Crystal; Space group; System; Method; Volume per atom [Å^3/atom]; expt.
PdCu; R-3m; -; EAM (force field); 14; PdCu (Pm-3m): volume = 13.34 Å³/atom (diffraction)
Ga6SbAs5; Cm; -; HSE; 24; -
YRuSn2; Cmcm; -; r²SCAN; 22; -
TiCoSi; P4/nmm; at 15 GPa; GGA-PBEsol; 12; -
Ga2GeN; P63/mmc; at 6 GPa; r²SCAN; 13; -
Zr6GeSb; Pm-3; -; OFR2; 21; -
PtNi2; Cmcm; -; PET-OMat-S (machine-learned potential); 13; -
KNaZnSiSe4; P4/nbm; -; r2SCAN+rVV10; 24; -
TiV2GeN; Cmcm; no spin; r²SCAN; 12; -
Y3Ir2AgIn3; P-62m; -; r²SCAN; 22; -
LiAg3O2; Amm2; -; LDA; 13; LiAg3O2 (Ibam): volume = 14.10 Å³/atom (diffraction)
Sn7S5Se2; R-3m; -; PET-OMAD-S (machine-learned potential); 24; -
Ta2ZnGa2Al3; P-4m2; -; r²SCAN; 15; -
InAu2SnBi; C2/m; -; GGA-PBEsol; 25; -
HgZnF6; P-1; -; r²SCAN; 14; -
La2YCu; P4mm; -; r²SCAN; 29; -
C14H12N2Te4; P-1; at 2 GPa; rVV10; 12; -
Ca2CuZn6; P-3m1; -; SOGGA; 17; -
SrCd2H6; P-31m; -; GGA-PBEsol; 14; -
Pd8Cu2S; Immm; -; r²SCAN; 15; -
C11b Cr2Al; I4/mmm; -; HSE; 12; -
IrNi2Ge4; R-3m; -; r²SCAN; 15; -
SrGa2Al2O7; C2/c; random alloy; r²SCAN; 14; -
cubic ceria; -; -; PET-OMat-S (machine-learned potential); 14; volume = 13.19 Å³/atom (295 K, diffraction)